DFT results

1. (11-20) ordered Ga0.5Al0.5BN2 surface [P3m1], film 4.3 angstroms in thickness: DFT (PBE) calculated smallest direct gap 1.519 eV
2. cubic ReO3, biaxially strained by -3% in the (111) plane: SevenNet-0 (machine-learned potential) volume 13.3 Å³/atom [experiment: unstrained ReO3 (Pm-3m): volume 13.02 Å³/atom (diffraction)]
3. NaSrBiF6 [P3]: DFT (r2SCAN) volume 13.7 Å³/atom
4. NaBa2CuO4 [I4/mmm]: DFT (r2SCAN) density 5.52 g/cm³, energy above competing phases -31 meV/atom, cohesive energy 4.56 eV/atom
5. L12 PdCu3 [Pm-3m]: DFT (r2SCAN) density 9.96 g/cm³, energy above competing phases -20 meV/atom, cohesive energy 4.04 eV/atom, states at Fermi level 0.37 per eV per atom
6. Cu, at 4.5 GPa: DFT (PBE) volume 11.6 Å³/atom [experiment: Cu (Fm-3m) at ambient pressure: volume 11.79 Å³/atom (293 K, diffraction)]
7. SiH2Cl2 [Cmcm]: r²SCAN+D4 volume 20.9 Å³/atom
8. B5N3As2 [R3m], neutral point defect B_As (site 2 of 2), vs. pure elements, 40 atoms/cell: rSCAN (remark: doubtful: it includes the strain energy of another functional's geometry) formation energy -2.79 eV
9. Cs2HgBr2Cl2 [I4/mmm]: r²SCAN+rVV10 formation energy -1.60 eV/atom
10. LiMgAs [F-43m]: DFT (PBEsol) lowest optical phonon at the zone centre (negative if imaginary) 248.3 cm⁻¹, mean lattice thermal conductivity at 300 K 9.575 W/(m K), mean lattice thermal conductivity at 300 K with a single isotope of each element 9.753 W/(m K)
11. hcp Y [P6_3/mmc], biaxially strained by -1.5% in the (11-20) plane: MEAM (force field) energy relative to the unstrained cell 3.922 meV/atom, mean in-plane stress, positive in tension -1.273 GPa
12. CaZnSe2 [P3m1]: DFT (PBE) lowest optical phonon at the zone centre (negative if imaginary) 42.26 cm⁻¹, mean electronic relative permittivity 5.709, long-wavelength refractive index (mean over directions) 2.389
13. LiCo2Ge [Fm-3m]: DFT (PBEsol) calculated band gap 0.00 eV
14. rock-salt NaF [Fm-3m]: PET-MAD-S 1.6+D3(BJ) (machine-learned potential) volume 11.9 Å³/atom [experiment: volume 12.44 Å³/atom (303 K, diffraction)]
15. ScBeSi [P-6m2]: anisotropic Eliashberg theory in PBEsol superconducting temperature by anisotropic Eliashberg theory 0.0 K
16. Zr2MoP2 [P4/mbm]: DFT (r2SCAN) density 6.87 g/cm³, energy above competing phases 178 meV/atom, cohesive energy 5.84 eV/atom, states at Fermi level 0.40 per eV per atom
17. ZnMnNCl [P3m1]: r²SCAN+rVV10 density 4.34 g/cm³, energy above competing phases 186 meV/atom, cohesive energy 3.49 eV/atom, states at Fermi level 0.08 per eV per atom
18. Sm4PdO7 [C2/m]: DFT (r2SCAN) density 8.05 g/cm³, energy above competing phases 35 meV/atom
19. SrLu2HfO6 [R3]: DFT (r2SCAN) density 8.52 g/cm³, energy above competing phases 57 meV/atom, cohesive energy 7.08 eV/atom
20. GeC [R-3m], uniaxial [1-100] strain of +3%: optB86b-vdW hole mass (harmonic mean over directions) 0.271 m_e, energy relative to the unstrained cell 11.34 meV/atom, uniaxial stress, positive in tension 9.501 GPa
21. GeSb2Te4 [R-3m]: DFT (PBEsol) lattice constant a 4.245 Å, lattice constant c 38.82 Å, density 6.798 g/cm³, mean distance to the nearest neighbour 2.980 Å, shortest distance from Sb to its first shell of neighbours 3.016 Å, longest distance from Sb to its first shell of neighbours 3.132 Å [experiment: a = 4.24, c = 41.125 Å (stable, layered), density 6.467 g/cm³ (stable, layered, calculated from lattice parameters)]
22. CaPd2Zn2 [I4/mmm]: DFT (r2SCAN) density 6.83 g/cm³, energy above competing phases 76 meV/atom, cohesive energy 3.21 eV/atom, states at Fermi level 0.32 per eV per atom
23. Ca5CdPb3 [P-62m], non-spin-polarized: DFT (r2SCAN) density 5.70 g/cm³, cohesive energy 2.83 eV/atom, states at Fermi level 0.67 per eV per atom
24. ordered Mg0.5Zn0.5O [P-4m2], (100) in-plane biaxial strain of +1.6%, no out-of-plane cell relaxation: HSE06@PBE calculated band gap 3.58 eV [experiment: Mg0.5Zn0.5O (alloy): band gap 4.5 eV (film, metastable solid solution)]